| compound | space group | observed | theory | remark | result |
|---|---|---|---|---|---|
| InGa₃AsP₃ | Amm2 | - | r2SCAN+rVV10 | - | hole mass in the heaviest direction 2.24 mₑ; holes' distance to the next band at their edge 0.25 eV; electrons' least distance to the next band, among the states near their edge 0.30 eV; holes' least distance to the next band, among the states near their edge 0.18 eV; distance from the electrons' edge to the other spin's 0.00 eV; distance from the holes' edge to the other spin's 0.00 eV |
| BiBr₃ | P4₂/m | - | r2SCAN+D4 | - | net magnetic moment 0.00 μB/atom |
| PbHfO3 | P4mm | PbHfO3 (Pbam): volume = 14.10 Å³/atom (100 K, diffraction) | r²SCAN | - | volume 14.3 Å³/atom |
| AlN, doped with 10^16 cm⁻³ Mg, grown at 1400 °C with anion share 0.77 and 10^−6.5 bar of hydrogen | - | - | VASP (PBEsol with hybrid band edges) | hydrogen from H2 or its compound with the anion, whichever gives it the lower chemical potential | acceptor level 1.22 eV |
| rock-salt ZrN | Fm-3m | ZrN (Fm-3m): plasma energy = 7.35 eV (film, 295 K, Drude-Lorentz fit to published optical spectra) | r²SCAN | - | density of states within about 0.2 eV of the Fermi level 0.324 states/eV per atom; mean Fermi velocity 10.47 10⁵ m/s; Drude plasma energy (mean over directions) 8.908 eV; resistivity times mean free path, ρλ (mean over directions) 6.686 10⁻¹⁶ Ω m² |
| Rb2SbBrCl4 | C2 | - | r2SCAN+rVV10 | - | formation energy -1.62 eV/atom |
| NbBO₄ | I4₁/amd | - | r²SCAN | - | highest vibration at Γ, without the longitudinal shift 986 cm⁻¹; strongest Raman line between 700 and 1400 cm⁻¹ 969 cm⁻¹; scattering efficiency of the strongest Raman line between 700 and 1400 cm⁻¹ 480.0 10⁻⁹ per cm and steradian; scattering efficiency of all the Raman lines between 700 and 1400 cm⁻¹, longitudinal ones aside 841.1 10⁻⁹ per cm and steradian; share of the strongest Raman line between 700 and 1400 cm⁻¹ in the spectrum's area 32 % |
| Al | - | bulk modulus = 75 GPa (pure, soft) | PET-OMat-S (machine-learned potential) | - | bulk modulus 76 GPa |